DFT results

Formula, Space group, System, Functional, Remark, Result, measured
BaGaSnH, "P3m1, no. 156", T/K = 600, DFT-r2SCAN, -, cubic-to-harmonic force ratio in percent at classical thermal displacements 30; percentage contribution of tunneling to thermal conductivity 3, -
CaMgSbI, R-3m, -, r2SCAN+rVV10, -, E_exfol 11.0 meV Å⁻²; energy per atom required to isolate a layer from the bulk 25 meV/atom; IE (monolayer) 5.44 eV, -
K2Na2HgSb2, "R-3m, no. 166", -, r2SCAN+rVV10, -, ΔE(VB1–VB2) 0.00 eV, -
Ba6Te3Se2S, "C2/m, no. 12", T/K = 600, r2SCAN+rVV10, -, a-axis lattice thermal conductivity 2.0 W/m·K; lattice thermal conductivity along [010] 1.9 W/m·K; LTC along the c-axis 1.9 W/m·K, -
Li2Ni3AsO8, "R-3, no. 148", -, r2SCAN+U, -, N_v at 300 K 9.7e+19 cm⁻³; spacing between the uppermost valence band and the next one of like spin 0.00 eV; absolute energy difference between the majority- and minority-spin VBMs 1.12 eV, -
Rb3K2TeO6, "C2/m, no. 12", -, DFT-HSE06, -, magnitude of the largest O magnetic moment within atomic spheres 0.25 μB, -
ScZr2Al, "Cmcm, no. 63", -, DFT-r2SCAN, -, Zr quadrupolar coupling magnitude 9.17 MHz; highest Zr NQR frequency 2.61 MHz; EFG tensor eigenvalue V_zz for Al 0.16 ×10²¹ V/m²; quadrupole asymmetry parameter for aluminum 0.77; Al quadrupolar coupling magnitude 0.554 MHz; highest Al NQR frequency 0.152 MHz, -
Rh6Ir2Pt, "C2/m, no. 12", -, DFT-r2SCAN, -, shear elastic modulus 171 GPa; Young's modulus of elasticity 431 GPa; transverse contraction ratio 0.26; mass density 15.8 g/cm^3; incompressibility K 302 GPa; universal anisotropy factor A_U 0.23, -
Nd3TaO7, C2221, -, DFT-r2SCAN, -, powder SHG coefficient 0.14 pm/V; max. d_SHG (all polarizations parallel) 0.19 pm/V; Miller δ 0.004 pm/V, -
cubic BN, -, S dopant on a N site neighboring a S dopant on a N site, PBE0, -, binding energy of the complex for S_N[1+] + S_N[1+] → (S_N-S_N)[2+] (positive = bound) -0.73 eV, -
SbTe2Se3, "Pm, no. 6", -, r2SCAN+SOC, doubtful: the cell and its end members may not have kept one structure, SbTe5–SbSe5 mixing energy (P2/m endmembers as reference) -40.44 meV/atom, -
KLa2NbO6, "C2/m, no. 12", T/K = 600, DFT-r2SCAN, -, median mean free path Λ of thermal energy carriers 15 nm; median v_g of heat-carrying phonons 2.7 km s⁻¹; τ_median of heat-conducting phonons 4.6 ps, -
K4AgBr6, "P4/mnc, no. 128", -, DFT-HSE06, -, magnitude of the largest Ag magnetic moment within atomic spheres 0.27 μB; magnitude of the largest Br magnetic moment within atomic spheres 0.13 μB, -
Cu3Si, Pmma, no spin, DFT-r2SCAN, -, average volume per atom 11.7 Å3/atom, -
Na2UHf2Te6, "C2/m, no. 12", -, r2SCAN+rVV10, -, Hf quadrupolar coupling magnitude 542 MHz; highest Hf NQR frequency 116 MHz, -
CaV2O(PO4)2, "Pnma, no. 62", -, r2SCAN+U, -, Ca-projected mean phonon frequency 192 1/cm; V-projected mean phonon frequency 299 1/cm; P-projected mean phonon frequency 650 1/cm; O-projected mean phonon frequency 507 1/cm, -
Pb2CdO2ICl, "Cm, no. 8", -, r2SCAN+rVV10, -, hole eff. mass (12° from a) 0.73 mₑ; m* of holes at 12° from the normal to (001) 2.0 mₑ; hole effective mass along the b axis 2.5 mₑ, -
Rb2AgBr3, "Pnma, no. 62", -, r2SCAN+rVV10, -, pressure derivative of the band gap 59.7 meV/GPa; calculated derivative of the band gap with respect to ln V -1.08 eV; calculated derivative of the smallest direct gap with respect to ln V -1.27 eV; incompressibility K 18.0 GPa, "bulk modulus = 17.5 GPa (single crystal, 293 K, single-crystal X-ray diffraction in a diamond anvil cell)"
Y2ZnS4, "Pnma, no. 62", "F dopant on a S site, Wyckoff 4c, x = 0.07, y = 0.25, z = 0.74", r2SCAN with HSE06 band edges, -, (1+/1−) transition level above the valence band 2.92 eV; (1+/1−) transition level below the conduction band 0.46 eV, -
α-Ga2O3(0001)/ScIr2 interface, -, -, r2SCAN with HSE06 band edges, this method failed its lab check, n-type SBH 0.13 eV; p-type SBH 4.49 eV, -
Zr2VCr, R-3m, -, DFT-r2SCAN, doubtful, C44 41.93 GPa; highest zone-center phonon frequency of the computed cell 205.1 1/cm; Poisson's ratio ν_H in the Hill approximation 0.297; aggregate compressional wave velocity V_P 4.900 km s⁻¹; shear sound speed (polycrystalline) 2.632 km s⁻¹; Debye temperature (elastic) 328.0 K, -
Na3NpO4(OH)2, "Fdd2, no. 43", -, r2SCAN shifted to the HSE06 gap, -, refractive index along the a axis at 589 nm 1.74; refractive index n_b at 589 nm 1.80; real part of the refractive index for E ∥ c at 589 nm 1.86, -
Ni2Zn, C2/m, -, DFT-r2SCAN, -, elastic constant C44 110 GPa; elastic constant C55 61.8 GPa; elastic constant C66 123 GPa; elastic constant C15 49.1 GPa; elastic constant C25 -15.3 GPa; elastic constant C35 -32.9 GPa, -
MgCdSSe, Pmm2, at 1.5 GPa, DFT-PBEsol, -, calculated band-gap energy 1.66 eV, -
C4H5BrN2S, Pca21, -, r2SCAN+rVV10 shifted to the HSE06 gap, -, n(0) 1.90; ε_∞ 3.60; refractive index at 589 nm 2.00; static electronic birefringence 0.263; refractive-index anisotropy at 589 nm 0.321; V-number 9.4, -
BaSr3O3, "R3m, no. 160", -, DFT-HSE06, -, highest zone-center phonon frequency of the computed cell 348.9 1/cm; Ba4O3–Sr4O3 mixing energy (P-43m endmembers as reference) 8.097 meV/atom, -
Y3BC3, "Cmcm, no. 63", -, DFT-r2SCAN, -, shear elastic modulus 54.8 GPa; Young's modulus of elasticity 143 GPa; transverse contraction ratio 0.30; mass density 4.91 g/cm^3; incompressibility K 121 GPa; universal anisotropy factor A_U 1.9, -
Th3Ni5, "P-62m, no. 189", -, DFT-r2SCAN, -, "ε″ (interband, 3 eV) 19; ε″ (interband, 5 eV) 11", -
Pb(SeO3)2, "P2_1/c, no. 14", -, DFT-r2SCAN, -, average Bader volume of Pb 14.0 Å3; average Bader volume of Se 16.6 Å3; average Bader volume of O 16.3 Å3, -
Li5PS4Cl2, Amm2, -, DFT-r2SCAN, -, hole effective mass along the b axis 0.66 mₑ; effective hole mass along the crystallographic c axis 4.2 mₑ; effective hole mass parallel to a 5.4 mₑ, -
Ca2Mg4Pd3Pt, Amm2, -, DFT-PBEsol, -, B_0 69 GPa, -
In2S, "P31m, no. 157", hole transport, r2SCAN with spin–orbit coupling, "The undoped crystal's own electrons and holes change the coefficient by 10 μV/K or more up to 10²⁰ per cm³ at 300 K, up to 10²⁰ at 600 K and up to 10²¹ at 900 K, and the second set's often at heavier doping and lower temperature too. Those values hang on the overlap, and on giving electrons and holes the same relaxation time. r2SCAN can close a real gap. HSE06 gives these bands no gap", (S²σ/τ)_max at T = 300 K 12 ×10¹⁰ W/(m K² s); (S²σ/τ)_max at T = 600 K 32 ×10¹⁰ W/(m K² s); (S²σ/τ)_max at T = 900 K 53 ×10¹⁰ W/(m K² s), -